Calculated properties

Calculations on hexagonal La3MnWO6S3 (#176) with r2SCAN meta-GGA (remark: has imaginary modes; may be too low, without LO-TO splitting) yield a highest lattice vibrational frequency of 770 1/cm.
With r2SCAN meta-GGA, we obtain for cubic Co7Pt (#225) a net magnetization of 1.73 Bohr magnetons per atom.
Calculations on triclinic vanadyl sulfate (VO(SO4)) (#2) with HSE06 hybrid DFT yield a maximum absolute local magnetic moment on V (atomic-sphere integration) of 1.10 μB and a maximum absolute local magnetic moment on O (atomic-sphere integration) of 0.28 μB.
Calculations on Cu2SnO3 (Imm2) with r2SCAN with spin–orbit coupling (remark: The undoped crystal's own electrons and holes change the coefficient by 10 μV/K or more up to 10²¹ per cm³ at 300 K, up to 10²¹ at 600 K and up to 10²¹ at 900 K, and the second set's often at heavier doping and lower temperature too. Those values, of which some even have their sign reversed, hang on the overlap, and on giving electrons and holes the same relaxation time. r2SCAN can close a real gap. HSE06 gives these bands no gap) yield a thermoelectric power of the undoped crystal parallel to the a axis at 300 K of -18 μV/K, a thermoelectric power of the undoped crystal parallel to the a axis at 600 K of -19 μV/K, a thermoelectric power of the undoped crystal parallel to the a axis at 900 K of -29 μV/K, a thermopower S (undoped, b direction, 300 K) of 42 μV/K, a thermopower S (undoped, b direction, 600 K) of 34 μV/K and a thermopower S (undoped, b direction, 900 K) of 23 μV/K.
Calculations on LaBS3 (P21/m) (at 300 K) with r2SCAN meta-GGA yield a lattice thermal conductivity along the a axis of 0.87 W/m-K, a lattice thermal conductivity κl in the b direction of 1.4 W/m-K and a lattice thermal conductivity along the c axis of 0.64 W/m-K.
With r2SCAN meta-GGA, we obtain for monoclinic FePd2Cu2 (#12) a stiffness matrix element C44 of 80.5 GPa, a stiffness matrix element C55 of 48.3 GPa, a stiffness matrix element C66 of 92.0 GPa, a stiffness matrix element C15 of 27.1 GPa, a stiffness matrix element C25 of -9.2 GPa and a stiffness matrix element C35 of -21.0 GPa.
Calculations on orthorhombic RaZnOS (#63) with r2SCAN meta-GGA yield an EFG tensor eigenvalue Vzz for O of 7.78 ×10²¹ V/m², a ηQ(O) of 0.08, a modulus of the oxygen nuclear quadrupole coupling e²Qq/h of 4.81 MHz, a maximum oxygen nuclear quadrupole resonance (NQR) frequency of 1.44 MHz, an EFG tensor eigenvalue Vzz for S of 7.70 ×10²¹ V/m² and a ηQ(S) of 0.92.
Calculations on monoclinic In2Ga3Sn (#15) with r2SCAN meta-GGA yield an interband part of Im ε(ω) at a photon energy of 3 eV of 6.6 and an interband part of Im ε(ω) at a photon energy of 5 eV of 1.3.
Calculations on hexagonal Zr3Pd2NiAl3 (#189) with HSE06 hybrid DFT yield a calculated band gap of 0.00 eV.
With PBEsol on HSE06 bands with spin–orbit coupling, we obtain for trigonal ordered Ga0.5Al0.5N (#156) an orientation-averaged electron mobility at 300 K of 1156 cm² V⁻¹ s⁻¹, an electron mobility (⊥ c, 300 K) of 1235 cm² V⁻¹ s⁻¹ and an electron mobility along the c axis at 300 K of 997.9 cm² V⁻¹ s⁻¹. Experiment gives Ga0.5Al0.5N (alloy, P63mc) an electron mobility of 33.6 cm²/(V s) (film, doped, 1.4e+18 carriers per cm³, 295 K, Hall mobility, van der Pauw Hall effect) and an electron mobility of 74 cm²/(V s) (film, 4.4e+18 carriers per cm³, n-type, Si-In co-doped).
Calculations on cubic SrMn7O12 with r2SCAN+U yield a stiffness matrix element C11 of 301 GPa, a stiffness matrix element C12 of 144 GPa and a stiffness matrix element C44 of 84.3 GPa.
Calculations on Al4Sb3As (P-43m) (at 600 K) with r2SCAN+rVV10 yield a median mean free path (MFP) of heat-conducting phonons of 200 nm, a median vg (heat carriers) of 2.4 km/s and a median relaxation time of heat-carrying phonons of 72 ps.
With r2SCAN with spin–orbit coupling, we obtain for n-type conduction in tetragonal SrCu2O2 (#141) a Seebeck coefficient at 600 K and a carrier concentration of 1e+18 cm⁻³ of -609 μV/K, a Seebeck coefficient at 600 K and a carrier concentration of 1e+19 cm⁻³ of -415 μV/K, a Seebeck coefficient at 600 K and a carrier concentration of 1e+20 cm⁻³ of -243 μV/K and a Seebeck coefficient at 600 K and a carrier concentration of 1e+21 cm⁻³ of -94 μV/K.
With SevenNet-l3i5 (machine-learned potential), we obtain for orthorhombic Cu4Hg2SiGeS8 (#38) a ΔHf of -0.34 eV/atom.
With r2SCAN meta-GGA, we obtain for W3Ni2Ir2 (Cmmm) a N(EF) of 0.55 per eV per atom.
Calculations on BiPtSe (P3m1) with r2SCAN meta-GGA yield a volume per atom of 23.6 Å^3/atom.
With r2SCAN meta-GGA, we obtain for orthorhombic LaInTe2 (#38) a r²SCAN bandgap excluding SOC of 0.31 eV.
Calculations on cubic Pt3Sn (#225) with r2SCAN meta-GGA yield a ΔHf of -0.23 eV/atom. Experiment gives Pt3Sn (Pm-3m) a formation enthalpy of -200.8 kJ/mol, or -0.5204 eV/atom (298 K, direct calorimetry).
Calculations on rhombohedral SrMgAsI (#166) with r2SCAN+D3(BJ) yield an effective mass of electrons of 0.42 m0.
With HSE06 with spin–orbit coupling, we obtain for electrons in Sr3Al3Ge2SbO14 (P321) a Seebeck coefficient at 600 K and a carrier concentration of 1e+18 cm⁻³ of -475 μV/K, a Seebeck coefficient at 600 K and a carrier concentration of 1e+19 cm⁻³ of -280 μV/K and a Seebeck coefficient at 600 K and a carrier concentration of 1e+20 cm⁻³ of -112 μV/K.
With r2SCAN meta-GGA, we obtain for cubic sodium bromate (NaBrO3) (#198) a strongest infrared line wavenumber of 789 1/cm, an intensity of the strongest infrared line of 914 km/mol, a sum of infrared (IR) band intensities of 1478 km/mol and a highest longitudinal-optic (LO) polar mode frequency of 844 1/cm.
With r2SCAN with spin–orbit coupling, we obtain for monoclinic Sb2AsSe2 (#12) (remark: The undoped crystal's own electrons and holes change the coefficient by 10 μV/K or more up to 10¹⁹ per cm³ at 300 K, up to 10¹⁹ at 600 K and up to 10²⁰ at 900 K, and the second set's often at heavier doping and lower temperature too. Those values, of which some even have their sign reversed, hang on the gap, and on giving electrons and holes the same relaxation time. r2SCAN usually makes a gap too narrow. HSE06 gives these bands a gap of 0.29 eV) an undoped Seebeck coefficient α at 300 K (scattering rate ∝ DOS) of -160 μV/K, an undoped Seebeck coefficient α at 600 K (scattering rate ∝ DOS) of -98 μV/K and an undoped Seebeck coefficient α at 900 K (scattering rate ∝ DOS) of -80 μV/K.
With r2SCAN meta-GGA, we obtain for Mg5Ag4Al (P4/mmm) an occupation n_4d per Ag atom of 9.9, a barycentre of the filled part of the Ag 4d band referenced to the Fermi energy of -5.43 eV, an occupation n_3p per Al atom of 3.1 and a barycentre of the filled part of the Al 3p band referenced to the Fermi energy of -3.04 eV.
Calculations on hexagonal ScMoB4 (#191) with r2SCAN meta-GGA yield a calculated band gap of 0.00 eV.